optB88-vdW gives rock-salt KCl in Fm-3m an elastic tensor component C33 of 51.0 GPa, an elastic tensor component C44 of 6.1 GPa and an elastic tensor component C66 of 6.1 GPa. When KCl (Fm-3m) is measured, the C44 is 6.29 GPa (single crystal, 300 K).

PBEsol gives CaMgSn in P4/nmm an elastic tensor component C33 of 78.17 GPa, an elastic tensor component C44 of 26.20 GPa, a Poisson's ratio ν_H in the Hill approximation of 0.237, a longitudinal wave velocity of the polycrystalline aggregate of 4.558 km s⁻¹, a speed of sound (shear waves, polycrystal) of 2.675 km s⁻¹ and an elastic-constant Debye temperature T_D of 294.9 K.